Simulation summary

At the r2SCAN meta-GGA level, ε-bismuth oxide in Pccn shows a shear modulus of elasticity of 25.5 GPa, a tensile modulus of 58.6 GPa, a transverse contraction ratio of 0.15, a mass per unit volume of 8.51 g/cm3, a bulk modulus under hydrostatic loading of 22.1 GPa and an AU of 2.7. When Bi2O3 (alpha, monoclinic, P21/c) is measured, the bulk modulus is 85.4 GPa (powder, 300 K, high-pressure synchrotron XRD). When Bi2O3 (bismite, P21/c) is measured, the density is 9 g/cm³. When Bi2O3 (β (tetragonal)) is measured, the Young's modulus is 90 GPa (490 nm film on fused quartz, (021) oriented, nanoindentation).

At the PET-OMat-S (machine-learned potential) level, Ba2 Pd1 S1 in Fd-3m shows a mean atomic volume of 35 Å3/atom.

According to HSE06 hybrid DFT, Mg on Al's site in α-Al2O3 in R-3c (remark: shallow levels aren't counted) has a maximum stable charge of 1 e and a lowest stable q of -1 e.

According to r2SCAN meta-GGA, Cu3 Sr1 in R-3m has a heat of formation of -0.1 eV atom⁻¹.